Simulation summary

NaMgN (space group P4/nmm, #129) | r2SCAN with independent particles and rev-vdW-DF2's gap, where absorption reaches 1 per μm (remark: by direct transitions alone, 0.09 eV above the indirect gap) | photon energy at which absorption reaches 1 per μm 0.91 eV
GaAlP2 (space group P-4m2), +1% biaxial strain in the (001) plane | PBEsol on HSE06 bands + SOC (remark: doubtful) | electron mobility at 300 K (mean over directions) 389.1 cm²/(V s) | electron mobility at 300 K (in the strained plane, on average) 506.1 cm²/(V s) | electron mobility at 300 K (normal to the strained plane) 155.2 cm²/(V s)
c-Si (1 1 0) surface, 11.6 Å film, hydrogen-capped | DFT (PBE) | surface energy relative to the bulk and H2 molecules 0.143 J/m²
zinc-blende Si0.5Ge0.5, -2.4% biaxial strain in the (001) plane, other dimensions held | GFN1-xTB (tight binding) | computed smallest direct gap 1.821 eV
ordered Cs0.5K0.5Br (space group P4/mmm, #123) | PET-OMAD-S (machine-learned potential) | bulk modulus 12 GPa
BaCoSe2 (space group C2/c, #15) | r2SCAN+rVV10 | formation energy -1.3 eV per atom
In2ZrS4Cl2 (space group C2/m, #12) | r2SCAN+rVV10 | formation energy -1.3 eV per atom
GeC (space group P63/mmc), sheet, 1 layer | DFT-LDA | cleavage energy 0.2 J/m²
Bi2Sn2Te5 (space group P-3m1, #164) | r2SCAN with spin-orbit coupling | inversion energy by r2SCAN (negative if inverted) -0.24 eV
SrRh6As4 (space group P-6m2, #187) | DFT (r2SCAN) | volume 16 Å³ per atom [lab value: volume 15.66 Å³/atom (diffraction)]
PtGeSe (space group Pca21, #29) | DFT (r2SCAN) | density 10.33 g/cm³ | cohesive energy 4.65 eV/atom [lab value: density 10.52 g/cm³ (orthorhombic, X-ray density)]
AgFeCr4S8 (space group F-43m, #216) | DFT (r2SCAN) | largest atomic moment 3.55 μB | magnetisation 0.32 T | lead of parallel spins over the best other order -108 meV per magnetic atom
AgCoS2 (space group R-3m, #166), gap: own, wavelength: 2000, thickness: 500 | r2SCAN+rVV10 with independent particles and r2SCAN+rVV10's gap | electronic permittivity by independent particles 13.53
KNaMnI4 (space group P-4) | DFT (r2SCAN) | density 3.34 g/cm³ | energy above competing phases 24 meV/atom | cohesive energy 2.70 eV/atom
Rb2PdO2 (space group Immm) | a learned potential, harmonic, on a structure that the potential relaxed and DFT didn't | lowest optical phonon at Γ (negative if imaginary) by a learned potential 70 cm⁻¹ | highest phonon at Γ without the LO shift by a learned potential 518 cm⁻¹ | lowest phonon among the waves that double the cell (negative if imaginary) by a learned potential 40 cm⁻¹ | most imaginary phonon (negative, or 0 if there is none) by a learned potential 0 cm⁻¹ | top of the phonon spectrum by a learned potential 589 cm⁻¹ | mean phonon frequency by a learned potential 230 cm⁻¹
Sc2Al3Si (space group Pmma) | DFT (r2SCAN) | net magnetic moment 0.0 μB per atom